DFT results

At the hybrid DFT (HSE06) level, GeC (R-3m) (-1.5% biaxial strain in the (0001) plane, other dimensions held) shows a calculated direct gap Eg,dir of 3.063 eV.
As measured, KSb (P21/c) has a band gap of 0.9 eV. At the revTPSS level, KSb (P21/c) shows a calculated direct gap Eg,dir of 0.821 eV.
At the WC level, CsK2AsO4 (I-42m) shows a calculated direct gap Eg,dir of 3.554 eV.
At the hybrid DFT (HSE06) level, GaO (Imm2) (+1% uniaxial strain along [010], other dimensions held) shows a calculated direct gap Eg,dir of 2.774 eV.
Measurements on N2 (Pa-3) find an optical gap of 8.5 eV (film, 6 K, VUV absorption). At the TASK level, nitrogen (N) (Immm) (P = 4.5 GPa) shows a calculated direct gap Eg,dir of 8.188 eV.
According to RS-DDH, cristobalite-type BAsO4 (I-4) has a calculated direct gap Eg,dir of 8.651 eV.
At the ωB97X level, Sr3GeH2 (Cmcm) (on the lattice of Sr3PbH2) shows a calculated direct gap Eg,dir of 3.979 eV.
According to PBEsol+D3, AlIn3P3As (Pmm2) has a calculated direct gap Eg,dir of 0.881 eV.
According to mTASK, Sc3AlN4 (Cmmm) (-0.5% biaxial strain in the (001) plane) has a calculated direct gap Eg,dir of 1.152 eV.
At the rSCAN level, SrAl2Se4 (I422) (on the lattice of CaAl2Se4) shows a calculated direct gap Eg,dir of 3.718 eV.
According to hybrid DFT (HSE06), the (11-20) surface of BaCaAs2 (P-6m2) (9.5 Å film) has a calculated direct gap Eg,dir of 0.535 eV.
According to DFT (LDA), TiSiO4 (Cmmm) (on the lattice of GeSiO4) has a calculated direct gap Eg,dir of 1.098 eV.
At the HISS level, AlIn4PSb4 (R3m) (remark: doubtful) shows a calculated direct gap Eg,dir of 0.315 eV.
In experiments on AgCuIn2Se4 (alloy, I-42d), the band gap is 1.14 eV (film, optical absorption). According to hybrid DFT (HSE06), AgCuIn2Se4 (I-4) has a calculated direct gap Eg,dir of 0.850 eV.
According to HSE06+D3(BJ), oxygen (O) (Cmcm) (P-1 symmetry prior to optimization) (remark: doubtful: it relaxed to a cell whose proportions differ from the given one's by over 8%) has a calculated direct gap Eg,dir of 2.340 eV.
At the DFT (PBEsol) level, BaCa5O6 (C2/m) (-1.5% biaxial strain in the (001) plane) shows a calculated direct gap Eg,dir of 3.059 eV.
At the hybrid DFT (HSE06) level, BaBiCuS2Se (Cmcm) shows a calculated direct gap Eg,dir of 2.239 eV.
According to hybrid DFT (HSE06), FrInO2 (I-42d) (+2% uniaxial strain along [100], other dimensions held) has a calculated direct gap Eg,dir of 3.008 eV.
At the r2SCAN+D3(BJ) level, C5H16N2O10P2 (P-1) (P = 1 GPa) (remark: doubtful: the cell isn't fully relaxed) shows a calculated direct gap Eg,dir of 4.829 eV.
According to HISS, tetragonal zircon bismuth vanadate (I41/amd) ((001)-plane biaxial strain: +1.6%, cell clamped out of plane) has a calculated direct gap Eg,dir of 4.453 eV.
According to r2SCANh+SOC, Sr3AsSb (Pmmn) (fixed Sr3AsBi cell) has a calculated direct gap Eg,dir of 1.594 eV.
At the hybrid DFT (HSE06) level, Al3PSb2 (I-4m2) shows a calculated direct gap Eg,dir of 1.511 eV.
At the DFT (r2SCAN) level, AgMgF3 (R-3) shows a calculated direct gap Eg,dir of 2.467 eV.
According to hybrid DFT (HSE06), BaSr3O4 (Pm-3m) (+1% biaxial strain in the (001) plane) has a calculated direct gap Eg,dir of 3.835 eV, an E_strain of 1.920 meV/atom and a mean in-plane stress σ∥ (positive = tensile) of 1.645 GPa.